First-principles data

| compound | space group | case | measured | method | remark | result |
|---|---|---|---|---|---|---|
| tetragonal NaGaS2 | I4/mcm, no. 140 | - | - | PBEsol | - | ΔHf -0.91 eV per atom |
| LiF (100) on ZrOS (110) | - | - | - | r²SCAN+rVV10 | - | work of separation (WoS) 0.567 J m⁻²; shortest nearest-neighbor distance across the interface 2.04 angstrom; interface dipole -1.79 eV |
| cubic SrYPd4 | F-43m, no. 216 | - | - | r2SCAN | - | plasma energy 3.89 eV; square root of the mean-square Fermi velocity 4.51 ×10⁵ m/s; ρ0λ product 15.7 ×10⁻¹⁶ Ω m² |
| W5Mo | C2/m | - | - | optB88-vdW | - | electronic density of states near the Fermi level (within about 0.2 eV) 0.504 states/eV per atom |
| orthorhombic Hf2ZrCo4Si4 | Immm, no. 71 | - | - | r2SCAN | metallic, and in good metals electrons carry most of the heat | Pugh's ratio B/G 1.50; longitudinal wave speed cL 6.37 km s⁻¹; transverse sound velocity 3.78 km s⁻¹; mean sound speed 4.18 km s⁻¹; ΘD 519 K; minimum lattice thermal conductivity 1.3 W/(m·K) |
| cubic RhPt3 | Pm-3m, no. 221 | - | - | r2SCAN | - | Rh spin moment magnitude (with SOC) 0.34 μ_B; Pt spin moment magnitude (with SOC) 0.17 μ_B; total spin moment M_spin with spin–orbit coupling (SOC) 0.83 μB per formula unit |
| cubic antiperovskite Ca3GeO | Pm-3m | at 2 GPa | - | BLYP | doubtful | lowest ω_opt(Γ) (< 0 if imaginary) 90.96 1/cm |
| cubic CaZrPb2O6 | F-43m, no. 216 | - | - | PBEsol | - | volume 14.4 Å³/atom |
| PbS (100) on ZnRh2O4 (100) | - | - | - | r²SCAN+rVV10 | - | work of separation (WoS) 1.22 J m⁻²; shortest nearest-neighbor distance across the interface 2.25 angstrom; interface dipole -0.612 eV |
| Pd7Au | Fm-3m | - | - | MS1 | - | electronic density of states near the Fermi level (within about 0.4 eV) 1.468 states/eV per atom |
| tetragonal Tl2HgGeTe4 | I-42m, no. 121 | - | volume 30.85 Å³/atom (175 K, diffraction) | r²SCAN+rVV10 | - | volume 31.6 Å³/atom |
| triclinic Pb2Cu7(AsO4)6 | P-1, no. 2 | - | - | r²SCAN+U | - | number of 4s electrons per arsenic atom in filled states 0.5; occupied As 4s band centre relative to the VBM -9.00 eV; number of 4p electrons per arsenic atom in filled states 1.2; occupied As 4p band centre relative to the VBM -5.15 eV; number of 2p electrons per oxygen atom in filled states 5.0; occupied O 2p band centre relative to the VBM -2.99 eV |
| monoclinic Zr2TiO6 | P21/c, no. 14 | - | - | r2SCAN | - | calculated density 5.18 g/cc; energy relative to competing phases 47 meV per atom; cohesive energy per atom 7.23 eV per atom |
| orthorhombic Hf3Rh4Ge2Si2 | Immm, no. 71 | - | - | r2SCAN | - | G 92.1 GPa; Young's modulus of elasticity 239 GPa; Poisson ratio (ν) 0.30; calculated density 11 g/cc; B 197 GPa; A^U 0.19 |
| tetragonal ScPt2Ag | I4/mmm, no. 139 | - | - | HSE06 | - | ΔHf -0.92 eV per atom |
| trigonal ScSiTe3 | P-31m, no. 162 | As substitutional on Te (As_{Te}) | - | r²SCAN+rVV10 with HSE06 band edges | - | (-/0) level relative to the valence band maximum 0.11 eV; (-/0) level's depth below the conduction band minimum 1.13 eV |
| cubic In3SeS3 | I-43m, no. 217 | (110) face, outermost layer a half layer of In2Se2S2, subsurface In3SeS3 | - | r2SCAN | - | specific surface energy 0.26 J m⁻² |
| orthorhombic Ag5Au6Sn | Immm, no. 71 | - | - | r2SCAN | - | Ag–Au nearest-neighbor distance 2.85 angstrom; Au–Sn nearest-neighbor distance 2.92 angstrom |
| Cs2KYAs2 | Ibam | - | - | r²SCAN+rVV10 | - | occupied As 4s band centre relative to the VBM -8.92 eV; number of 4p electrons per arsenic atom in filled states 4.5; occupied As 4p band centre relative to the VBM -0.87 eV |
| trigonal trimagnesium diarsenide | - | - | - | r2SCAN | - | Mg-projected mean phonon frequency 215 1/cm; As-projected mean phonon frequency 146 1/cm |
| tetragonal Ti2RhGe2 | P4/mbm, no. 127 | - | - | r2SCAN | - | real permittivity ε′ at 633 nm 7.5; ε″(633 nm) 22 |
| tetragonal YSc2InO | P4/mmm, no. 123 | - | - | r2SCAN | - | G 55.9 GPa; Young's modulus of elasticity 141 GPa; Poisson ratio (ν) 0.26; calculated density 5.43 g/cc; B 97.5 GPa; A^U 0.34 |
| tetragonal Nb6MoRu | I4/mmm, no. 139 | (116) face | - | r²SCAN+rVV10 | - | specific surface energy 3.04 J m⁻² |
| tetragonal HfTiAl6 | P4/mmm, no. 123 | - | - | r2SCAN | - | volume 16.1 Å³/atom |